Calculated properties

Calculations on monoclinic Ca2NiTeO6 in P21/c (T = 600 K) with r2SCAN+U yield a frequency below which heat is carried (50%) of 78 cm-1 and a frequency below which heat is carried (90%) of 200 cm-1.
With HSE, we obtain for hexagonal Sm3MgAlS7 in P63 a volume of 22 Å³/atom.
With r2SCAN+rVV10, we obtain for tetragonal Ga4GeBi2Se in I-42m an energy of formation of -0.1 eV/atom.
Calculations on monoclinic La2NiSi in P21/m with r²SCAN yield a nearest neighbours (Ni–Si) of 2.38 Å and a nearest neighbours (La–Ni) of 2.80 Å.
Calculations on LiSrGa in I4/mmm with r²SCAN yield a mean Bader charge (Li) of 0.83 e, a mean Bader charge (Sr) of 1.25 e and a mean Bader charge (Ga) of -2.09 e.
With r²SCAN, we obtain for orthorhombic Pd3Zn2Al in Cmmm a nearest neighbours (Pd–Al) of 2.60 Å and a nearest neighbours (Pd–Zn) of 2.62 Å.
Calculations on trigonal NaYCoCl6 in P-31c with r2SCAN+U+rVV10 shifted to the HSE06 gap yield an onset of direct absorption at 1 per μm of 4.58 eV, a computed onset above band gap of 0.04 eV, an onset of direct absorption at 10 per μm of 5.58 eV, a direct absorption at 589 nm of 0.00 per μm and an efficiency of an ideal solar cell 0.5 μm thick by direct absorption of 0.0 %.
With r²SCAN, we obtain for tetragonal BaPt4B4 in I4/m a states at the Fermi level of 0.19 per eV per atom.
With r2SCAN+rVV10, we obtain for tetragonal Ba3SrI8 in I4/mmm an energy above hull of 43 meV/atom, a cohesive energy of 3.70 eV/atom, a density of 4.60 g/cm³ and a formation energy with spin-orbit coupling of -1.998 eV/atom.
Calculations on cubic Zr3Ni6Zn2 in Im-3m with r²SCAN yield a states at the Fermi level per eV per atom of its element (Zr 4d) of 0.83, a states at the Fermi level per eV per atom of its element (Ni 3d) of 0.43 and a states at the Fermi level per eV per atom of its element (Zn 3d) of 0.010.
Calculations on tetragonal LaAuAl3 in I4mm with PBEsol + SOC yield a phonon energy below which half of the resistivity at 77 K lies of 11 meV.
With r²SCAN, we obtain for the orthorhombic Ba2ThO4(110) surface in Pbam a surface energy of 0.7 J/m2.
With HSE, we obtain for the (100) surface of ThNiSn in F-43m (ending in half a plane of Ni over ThSn, from the bulk band edges) a surface ionization energy of 4.2 eV.
With r2SCAN with HSE06 band edges, we obtain for a S vacancy in tetragonal yttrium sulfide fluoride (in the growth regime where the defect forms most readily) (remark: further charges may be stable) a formation energy with Fermi level at valence band top (charge +2) of -3.03 eV and a formation energy with Fermi level at valence band top (charge +1) of -0.97 eV.
With r²SCAN, we obtain for monoclinic SrSnSiS4 in P21/m (remark: has imaginary modes) a most imaginary phonon frequency of -72 cm-1, a highest phonon frequency of 599 cm-1 and a highest longitudinal phonon frequency at gamma of 599 cm-1.
With r2SCAN+D4, we obtain for trigonal bismuth(III) sulfide (Bi2S3) in P-3m1 a volume of 27 Å³/atom. Experimentally, Bi2S3 (Pnma) has a volume of 25.11 Å³/atom (diffraction).